Measured properties

composition, source, unit-cell volume [Å³]
"CdTeMoO6 (P-421m, Z = 2, diffraction)", measured, 253
"InP3O9 (Cc, 52 atoms per cell, diffraction)", measured, 682
"UFeSe3 (Cmcm, 20 atoms per cell, 297 K, diffraction)", measured, 440
"MnP3H13C3NO6 (R-3, hexagonal axes, 324 atoms per cell, 300 K, diffraction)", measured, 3480
"CsNpAgS3 (Cmcm, 24 atoms per cell, 100 K, diffraction)", measured, 645
"MoP (P-6m2, Z = 1, diffraction)", measured, 29
"GdTl3 (Pm-3m, Z = 1, diffraction)", measured, 103
"Nb3Se5Cl7 (P21/m, 30 atoms per cell, diffraction)", measured, 744
"KTbS2 (α-NaFeO2 type, R-3m, hexagonal axes, 12 atoms per cell, X-ray diffraction)", measured, 311
"C2HO2N (P21/c, 24 atoms per cell, 293 K, diffraction)", measured, 243
"Y4In20Ni11 (C2/m, 70 atoms per cell, diffraction)", measured, 1320
"Te3W2Se4Cl8O2 (Cc, Z = 4, diffraction)", measured, 1970